Calculated properties

Crystal & Symmetry & System & Functional & Volume per atom [Å³ per atom] & experimental value \\
\hline
nickeline (nickel monoarsenide) & - & +1% (0001) biaxial strain & LDA & 13.7 & unstrained NiAs (P63/mmc): volume = 14.07 Å³/atom (diffraction) \\
cubic SrSnO3 & Pm-3m & at 8 GPa & WC & 13.0 & SrSnO3 (Pnma) at ambient pressure: volume = 13.13 Å³/atom (diffraction) \\
ruthenia (RuO₂) & P4₂/mnm & - & PBEsol & 10.3 & volume = 10.46 Å³/atom (diffraction) \\
Th₄CN₃ & Pm3̄m & - & r2SCAN & 17.8 & - \\